Simulation summary

At the r2SCAN+U level, WMoF6 (space group #13) shows a magnetic moment per atom of 0.00 μB/atom.
At the r2SCAN+rVV10 level, Cr2ZrO8 (space group #164) (no spin) shows a mass per unit volume of 3.57 g/cm³ and a cohesive energy (E_coh) of 5.59 eV atom⁻¹.
At the DFT-HSE06 level, Ba2HgH6 (space group #139) shows a calculated band-gap energy of 1.03 eV.
At the DFT-PBE level, BaSc2S4 (space group #166) shows a magnetic moment per atom of 0.00 μB/atom.
At the SevenNet-l3i5 (machine-learned potential) level, Ga (space group Cmce) (+5.4% shear strain between [010] and [001]) shows an E(ε) − E(0) of 2.023 meV/atom and a σ_shear of 0.577 GPa.
According to DFT (LDA), wurtzite ZnTe (space group P63mc) has an electron effective mass of 0.09 mₑ. Measurements on ZnTe (cubic, F-43m) find an electron mass of 0.122 m_e.
At the DFT-r2SCAN level, YRhO3 (space group #167) shows an average volume per atom of 11.4 Å^3/atom.
At the DFT-r2SCAN level, Cs2ZrSeCl4 (space group #71) shows a mass per unit volume of 3.11 g/cm³, a ΔE vs. competing phases of 27 meV/atom and a cohesive energy (E_coh) of 3.99 eV atom⁻¹.
According to r2SCANh, ScAlO3 perovskite (space group #62) has a magnetic moment per atom of 0.00 μB/atom.
At the PW91 level, δ′-NbN (at 12 GPa) shows a DOS within ~0.2 eV of EF of 0.190 states/eV per atom and a Fermi-surface average of vF of 4.941 10⁵ m/s.
At the r2SCAN+rVV10 level, Li2HfBr6 (space group #148) shows a mass per unit volume of 4.69 g/cm³, a ΔE vs. competing phases of -31 meV/atom and a cohesive energy (E_coh) of 3.76 eV atom⁻¹.
At the DFT (LDA) level, an isolated sheet of β-H2CdO2 (2 layers) shows a cleaving energy of 0.86 J/m².
At the DFT-PBEsol level, NaAu2Sb (space group #225) shows an average volume per atom of 19.8 Å^3/atom.
According to DFT-r2SCAN, Hf2Ge (space group #140) has an average volume per atom of 19.2 Å^3/atom.
At the DFT-r2SCAN level, B2 CaCd shows an electron-phonon resistivity at 300 K of 10.8 micro-ohm cm.
At the r2SCAN+rVV10 with independent particles and r2SCAN+rVV10's gap, where absorption reaches 1 per μm level, Rb2NiF6 (space group #225) shows a photon energy at which the absorption coefficient reaches 1 μm⁻¹ of 2.80 eV.
According to r2SCAN+rVV10, BiHgI5 (space group P4/n) has a magnetic moment per atom of 0.00 μB/atom.
According to DFT-r2SCAN, TaMo3 (space group #65) has an average volume per atom of 16.2 Å^3/atom.
At the DFT-PBEsol level, RhPt (space group #123) shows a mass per unit volume of 17.37 g/cm³, an average nearest-neighbour interatomic distance of 2.719 Å, an average distance between Pt and its 12 nearest neighbours of 2.721 Å and an average distance between Rh and its 12 nearest neighbours of 2.721 Å.
According to r2SCAN+rVV10, InGaP2 (space group #156) has an electron effective mass of 0.12 mₑ. Experimentally, InGaP2 (alloy, F-43m) has an electron mass of 0.092 m_e (film, optically detected cyclotron resonance).
According to DFT-PBEsol, rock-salt RbI (at 1 GPa) has an electron effective mass of 0.31 mₑ. Experiment gives RbI (Fm-3m) at ambient pressure an electron mass of 0.72 m_e (polaron mass, cyclotron resonance).
At the DFT-r2SCAN level, CaCu5-type LaNi5 (space group #191) shows a shear modulus G of 62.3 GPa and a Young's modulus (Y) of 164 GPa. In experiments on it, the shear modulus is 62.34 GPa (polycrystal, 0 K, resonant ultrasound) and the Young's modulus is 162.8 GPa (0 K, resonant ultrasound).
According to DFT-PBEsol, hexagonal Ni3N has a resistivity anisotropy ρ_max/ρ_min of 2.59, an electrical resistivity due to phonon scattering at 300 K along the least resistive direction of 15.44 micro-ohm cm, a resistivity of a square wire of width 8 nm at 300 K of 22.1 micro-ohm cm, a τ_Drude(300 K) of 21.3 fs, an unscreened plasma energy ħω_p calculated with the PBEsol functional of 2.96 eV and a ρph(77 K) from Ziman's resistivity formula of 3.32 micro-ohm cm.
According to r2SCAN+rVV10, TlAgCdSe2 (space group #156) has a mass per unit volume of 7.29 g/cm³, a ΔE vs. competing phases of 34 meV/atom and a cohesive energy (E_coh) of 2.89 eV atom⁻¹.